Calculated properties

r2SCAN gives ThPtSi (space group I41md) a density of 11.80 g/cm³, an energy above competing phases of -59 meV/atom, a cohesive energy of 6.68 eV/atom and a states at Fermi level of 0.70 per eV per atom. optB86b-vdW gives Ta2TeSe3 (space group P63mc) a density of 8.76 g/cm³ and a states at Fermi level of 1.008 per eV per atom. r2SCAN gives ordered Na0.5Li0.5F (space group Fd-3m) a density of 2.82 g/cm³, an energy above competing phases of 41 meV/atom and a cohesive energy of 4.12 eV/atom. r2SCAN predicts that titanium dioxide(B) has a density of 3.699 g/cm³, a mean distance to the nearest neighbour of 1.856 Å, a lattice constant a of 12.21 Å, a lattice constant b of 3.744 Å, a lattice constant c of 6.560 Å and a β of the conventional cell of 107.0 °. Experiment gives it a density of 3.73 g/cm³ (TiO2(B), monoclinic) and a = 12.179, b = 3.741, c = 6.525 Å (powder, diffraction, on the paper's own axes). r2SCAN+D4 predicts that Br3Lu2O3Sb (space group C2/m) has a density of 6.99 g/cm³ and an energy above competing phases of 35 meV/atom. r2SCAN+rVV10 predicts that MnSnTe5 (space group I-4) has a density of 5.75 g/cm³ and a cohesive energy of 2.98 eV/atom. r2SCAN predicts that B3Li2Rh6 (space group P-6m2) has a density of 9.01 g/cm³, a cohesive energy of 5.20 eV/atom and a states at Fermi level of 0.348 per eV per atom. PBEsol gives GaHSnSr (space group P3m1) a density of 5.404 g/cm³, a lattice constant a of 4.424 Å, a lattice constant c of 5.022 Å and a mean distance from the Sn site to its 3 nearest neighbours of 2.660 Å. Measurements on it find a = 4.483, c = 5.191 Å (diffraction). r2SCAN gives nickel subsulfide (space group R32) a density of 6.08 g/cm³, an energy above competing phases of -43 meV/atom, a cohesive energy of 4.41 eV/atom and a states at Fermi level of 0.40 per eV per atom. Measurements on it find a density of 5.87 g/cm³ and a cohesive energy of 4.3 eV per atom. r2SCAN+U gives Fe3H4O8V (space group Cm) a density of 3.89 g/cm³ and an energy above competing phases of 46 meV/atom. PBE gives LiOCN (space group R3m) a density of 1.78 g/cm³, an energy above competing phases of 117 meV/atom and a cohesive energy of 5.45 eV/atom. r2SCAN+D4 predicts that I2N2NbY (space group P2_1/m) has a density of 5.07 g/cm³.